Computed values

Calculations on tetragonal LaIn3 [I4/mmm] with r²SCAN yield a ΔE_hull of 71 meV per atom, an E_coh of 3.31 eV atom⁻¹, a density of states at the Fermi energy of 0.59 per eV per atom, a Sommerfeld constant without mass enhancement of 5.56 mJ/(mol K²) and a ρ of 7.31 g/cc. Experimentally, LaIn3 (Pm-3m) has a Sommerfeld coefficient of 6.28 mJ/(mol K²).